Calculations on Fe4VScSi4 in Pmc21 with r²SCAN yield a formation enthalpy of -0.4 eV per atom.

With r²SCAN, we obtain for yttrium diselenide in P4/nmm a formation enthalpy of -1.8 eV per atom.

With a learned potential, on a structure that the potential relaxed and DFT didn't, we obtain for TeOF4 in I4/mmm a mean atomic volume of the structure optimised with a machine-learned potential and not with DFT of 14.54 Å3/atom, a MLIP formation energy (MLIP-relaxed structure, no DFT relaxation) of -1.811 eV per atom and a MLP-predicted formation energy with respect to competing phases for a structure relaxed by the MLP only, without DFT of 47 meV per atom.

Calculations on Sr4Bi2O in I4mm (start: r²SCAN) with G0W0@r2SCAN yield a minimum direct band gap Eg (G0W0 on r2SCAN) of 2.04 eV and an energy difference between the lowest direct and fundamental quasiparticle gaps (G₀W₀, r²SCAN starting point) of 0.12 eV.

Calculations on the (10-10) AlScN2 surface in R-3m (5.3 Å thin film) with GGA-PBEsol yield a theoretical band gap of 0.5 eV.

With DD-RSH-CAM with spin-orbit coupling, we obtain for TlInCl2 in R-3m a theoretical band gap of 2.8 eV.

Calculations on lithium iron(III) oxide in Pnnm with r²SCAN yield a max. AM spin splitting of 0.78 eV, a mean altermagnetic spin-splitting energy ⟨ΔE⟩ of 0.164 eV and an energy by which the lowest altermagnetic ordering is favored over its best non-AM competitor of 112.7 meV per magnetic atom.

Calculations on ScYCaO4 in P4122 with r2SCAN+U yield a theoretical smallest valence-to-conduction band separation at the same k-point of 4.49 eV.

Calculations on ZnSe in Cmc21 with GGA-PBEsol yield a volume per atom of 22 Å3/atom. When ZnSe (F-43m) is measured, the volume is 22.55 Å³/atom (diffraction).

With PW91, we obtain for potassium telluride in Fm-3m an electron effective mass m* of 0.30 mₑ.

With derived from perturbation theory for the dielectric response (r2SCAN), we obtain for NbLi2OCl4 in C2/m a greatest of the three principal refractive indices of 2.13 and a largest principal component of the Born dynamical charge on niobium of 10.14 e.

Calculations on CaCd2As2 in P-3m1 with r2SCAN+rVV10 yield a largest principal effective mass of holes of 0.59 mₑ, a vertical energy spacing from the valence band edge to the next band below of 0.00 eV, a minimum energy separation to the next conduction band for states near the CBM of 0.31 eV, a minimum energy spacing between the highest and second-highest valence bands near the band edge of 0.00 eV, a magnitude of the exchange splitting of the conduction band edge of 0.00 eV and a splitting between the spin-up and spin-down valence band maxima of 0.00 eV.

With PBEsol on HSE06 bands + spin-orbit coupling, we obtain for GaAl2ScN4 in R-3m a directionally averaged electron mobility at 300 K of 200.4 cm² V⁻¹ s⁻¹, an electron mobility (⊥ c, 300 K) of 216.2 cm² V⁻¹ s⁻¹, a c-axis electron mobility at 300 K of 168.7 cm² V⁻¹ s⁻¹, a hole mobility at 300 K averaged over x, y and z of 100.5 cm² V⁻¹ s⁻¹, an in-plane (ab) hole mobility at 300 K of 34.01 cm² V⁻¹ s⁻¹ and a hole mobility along the c axis at 300 K of 233.4 cm² V⁻¹ s⁻¹.

With GGA-PBEsol, we obtain for ZrTi2C3 in I4/mmm a volume per atom of 11 Å3/atom.

With r2SCAN, of the electrons alone, at long wavelengths, we obtain for β-mercuric iodate a birefringence magnitude of 0.195 and an index of refraction (n) of 2.098.

Calculations on Sr2ThS3 in C2/m with r²SCAN yield a smallest eigenvalue of the plasma frequency tensor of 3.23 eV, a solar absorptance αs (flat surface) of 55 % and a daylight transmittance at a film thickness of 200 nm of 4 %.

Calculations on Zn2STe in R3m (+2.25% (0001) biaxial strain, out-of-plane dimension fixed) with HSE06@PBE yield a theoretical Eg (direct) of 1.103 eV.

Calculations on Al2MgLi2 in R-3m with GGA-PBEsol yield a crystal density of 1.82 g/cc and a DOS at EF of 0.28 per eV per atom.

Calculations on Ga3CuAs2Se2 in P-4m2 with HSE yield a formation enthalpy of -0.5 eV per atom.

With r2SCAN+rVV10 with independent particles and HSE06's gap, where absorption reaches 1 per μm, we obtain for K5CuSb2 in P63/mmc (remark: 0.64 eV above the gap) a photon energy at which the absorption coefficient reaches 1 μm⁻¹ of 1.84 eV.

With r²SCAN, we obtain for Pt2Li7As3 in P3m1 a crystal density of 6.65 g/cc, an atomization energy per atom of 3.30 eV per atom and a DOS at EF of 0.22 per eV per atom.

Calculations on Pt7Pr5Sr2 in Cmcm with r2SCAN+rVV10 yield a transport spin polarization (negative if minority spins dominate) of 0.0 %, a r.m.s. velocity on the Fermi surface of 4.53 10⁵ m/s, a lowest Drude plasma frequency in any crystal direction of 2.15 eV, a resistivity–mean free path product of 17.0 10⁻¹⁶ Ω m², a best-axis ρλ product of 12.4 10⁻¹⁶ Ω m² and a ρλ figure of merit along the least favorable axis of 50.6 10⁻¹⁶ Ω m².

With r²SCAN, we obtain for Al3Pt17Tm4 in P4/mmm a formation enthalpy of -1.1 eV per atom.

With GGA-PBE, we obtain for Fe3Mn3CaP4 in P-6m2 a crystal density of 6.03 g/cc, an energy above the lowest-energy combination of other phases of 126 meV per atom, an atomization energy per atom of 4.40 eV per atom and a DOS at EF of 0.73 per eV per atom.